With PBEsol+D3(BJ), we obtain for Cd4Pb2Se3STe2 (C2) a computed smallest direct gap of 1.078 eV.

Calculations on Ba2ScGaO5 (011) (Imma) (a half-occupied layer of Sc termination above O, from the bulk band edges) with HSE06 hybrid DFT yield a surface ionization energy of 4.31 eV.

With r²SCAN+rVV10, we obtain for RbReCl6 (R-3) a field gradient Vzz (Rb) of -1.12 ×10²¹ V/m², a field gradient's asymmetry (Rb) of 0.00, a quadrupole coupling size (Rb) of 3.60 MHz, a highest NQR line (Rb) of 1.80 MHz, a field gradient Vzz (Re) of -11.1 ×10²¹ V/m² and a field gradient's asymmetry (Re) of 0.00.

With r2SCAN meta-GGA, we obtain for sodium ditungstate (P21/c) a mean surface energy of the equilibrium shape of 0.43 J/m², a share of the equilibrium shape on its main form of face of 46 %, a flatness of the equilibrium shape of 1.84, an elongation of the equilibrium shape of 1.14, a sphericity of the equilibrium shape of 0.82 and a formation energy of a 5 nm particle of -2.281 eV per atom.

With r2SCAN meta-GGA, we obtain for Ba3SrCa4 (I4/mmm) a plasma frequency of 2.07 eV, a rms Fermi velocity of 2.49 ×10⁵ m/s, a resistivity times mean free path of 31.5 ×10⁻¹⁶ Ω m², a lowest plasma frequency of 1.75 eV, a highest plasma frequency of 2.21 eV and a resistivity times mean free path along best axis of 27.7 ×10⁻¹⁶ Ω m².

With r²SCAN+rVV10, we obtain for La2AgAlTe5 (Cmc21) an energy above hull of 40 meV/atom, a cohesive energy of 4.28 eV/atom, a density of 6.39 g/cm³ and a formation energy with spin-orbit coupling of -1.175 eV/atom.

Calculations on Fe5Co2Pt (R3m) with r2SCAN meta-GGA yield a volume of 12.2 Å³ per atom.

Calculations on YCo4Ge6 (I-42m) with r2SCAN meta-GGA yield a reflectance (450 nm) of 49 %, a reflectance (550 nm) of 52 %, a reflectance (633 nm) of 50 % and a reflectance (650 nm) of 50 %.

Calculations on Ho2NiGe6 (Amm2) with r2SCAN meta-GGA yield a reflectance (450 nm) of 56 %, a reflectance (550 nm) of 58 %, a reflectance (633 nm) of 59 % and a reflectance (650 nm) of 59 %.

With HSE06 hybrid DFT, we obtain for BaNi2Sb2 (C2/m) a computed band gap of 0.00 eV.

Calculations on Mg substituting for Cu in I-copper tungsten sulfide (I-42m) with HSE06 hybrid DFT yield a transition level above valence band (+1/0) of 1.47 eV and a transition level below conduction band (+1/0) of 0.85 eV.

Calculations on CoCu2Al (Pmmm) with r2SCAN meta-GGA yield a density of 7.707 g/cm³, a mean distance to the nearest neighbour of 2.468 Å, a lattice constant a of 3.472 Å, a lattice constant b of 3.507 Å, a lattice constant c of 3.768 Å and a mean distance from the Co site to its 12 nearest neighbours of 2.535 Å.

With HSE06 hybrid DFT, we obtain for AgIrBr4 (C2/m) a computed least direct gap of 2.51 eV, a computed band gap with spin-orbit coupling of 1.93 eV and a computed least direct gap with spin-orbit coupling of 2.55 eV.

Calculations on Sc2PBi (P63/mmc) (at a pressure of 0.5 GPa) with HSE06 hybrid DFT yield a lowest optical phonon at the zone centre (negative if imaginary) of 60.74 cm⁻¹.

With strained cells' stresses (r²SCAN+rVV10), we obtain for BiGaGe2Te6 (R3) (temperature: 600, bands: hse06, carriers: holes, doping: 19) a longitudinal modulus, as AMSET was given it of 47 GPa.

Calculations on the Co(10-10)/ML WSSe (Se side down) contact with r²SCAN+rVV10 with HSE06 band edges (remark: this method failed a lab check: a barrier's change between two contacts, against spectra) yield an electron barrier of 0.850 eV and a hole barrier of 1.08 eV.

With r²SCAN+U, we obtain for V4O3F9 (P1) a volume of 12.6 Å³ per atom.

Calculations on SrCaIn4O8 (R3m) with r2SCAN meta-GGA yield a quadrupole coupling size (Ca) of 2.55 MHz and a highest NQR line (Ca) of 0.547 MHz.

With r²SCAN and r²SCAN+rVV10, we obtain for Ba2Ca2SbAsO (I4mm) an electronic permittivity of 7.78, an ionic permittivity of 12.2, a refractive index of 2.79, a birefringence of 0.281, a reflectance below the gap of 0.223 and an electronic polarisability of 32.8 Å³ per formula unit.

With r2SCAN meta-GGA, we obtain for YCu4As2 (P42/mnm) a wavelength (dip in reflectance) of 660 nm and a reflectance (dip in reflectance) of 44 %.

Calculations on Sm2O2Se (10-10) (P-3m1) (a half-occupied layer of Se termination above SmO) with r2SCAN meta-GGA (remark: 4f levels left out) yield a tensile surface stress averaged over directions of -0.1 N/m.

With r2SCAN meta-GGA, we obtain for Hf4Zr5 (I4/mmm) an interband ε2 (3 eV) of 14 and an interband ε2 (5 eV) of 8.4.

With r²SCAN + SOC, we obtain for holes in Ba3SrO4 (Pm-3m) a Seebeck coefficient at 600 K (doping 1e+18 per cm³) of 752 μV/K, a Seebeck coefficient at 600 K (doping 1e+19 per cm³) of 554 μV/K, a Seebeck coefficient at 600 K (doping 1e+20 per cm³) of 360 μV/K and a Seebeck coefficient at 600 K (doping 1e+21 per cm³) of 183 μV/K.

Calculations on holes in Ba3SiS5 (Pnma) with r²SCAN + SOC yield a Seebeck coefficient at 600 K (doping 1e+18 per cm³) of 767 μV/K, a Seebeck coefficient at 600 K (doping 1e+19 per cm³) of 569 μV/K, a Seebeck coefficient at 600 K (doping 1e+20 per cm³) of 371 μV/K and a Seebeck coefficient at 600 K (doping 1e+21 per cm³) of 173 μV/K.

With r²SCAN+rVV10, we obtain for BaIrSi (P4/nmm) a field gradient's asymmetry (Ba) of 0.00 and a field gradient's asymmetry (Si) of 0.00.

Calculations on Hf2TiPt (P4/mmm) with r2SCAN meta-GGA yield an electrons per atom (filled shells, Hf 5d) of 3.0, a band centre from the Fermi level (filled shells, Hf 5d) of -2.24 eV, an electrons per atom (filled shells, Ti 3d) of 2.9, a band centre from the Fermi level (filled shells, Ti 3d) of -1.16 eV, an electrons per atom (filled shells, Pt 5d) of 8.9 and a band centre from the Fermi level (filled shells, Pt 5d) of -4.24 eV.

In the lab, UIr3 (Pm-3m) shows a = 4.023 Å (diffraction). With r2SCAN meta-GGA, we obtain for L12 UIr3 a lattice constant a of 4.024 Å, a density of 20.76 g/cm³, a mean distance to the nearest neighbour of 2.846 Å and a shortest distance between two atoms of 2.846 Å.

Calculations on CsRbTeSe3 (C2/m) with r²SCAN+rVV10 yield a computed least direct gap with spin-orbit coupling of 1.75 eV.

Calculations on Na2TeI6 (R-3) with r²SCAN+rVV10 yield an electron mass (in the ab plane) of 3.6 m_e and an electron mass (along c) of 1.1 m_e.

With r²SCAN+rVV10, we obtain for ZnMn2SiS5 (C2) an energy of formation of -0.95 eV per atom.

With MACE-MPA-0 (machine-learned potential), we obtain for AgAu2Cu9 (P-3m1) a bulk modulus of 129 GPa.

Calculations on Ag2In3Ga9 (Immm) with r2SCAN meta-GGA yield a colour CIELAB (L*) of 93, a colour CIELAB (a*) of 0.00, a colour CIELAB (b*) of 0.00 and a colour CIELAB (C*) of 0.00.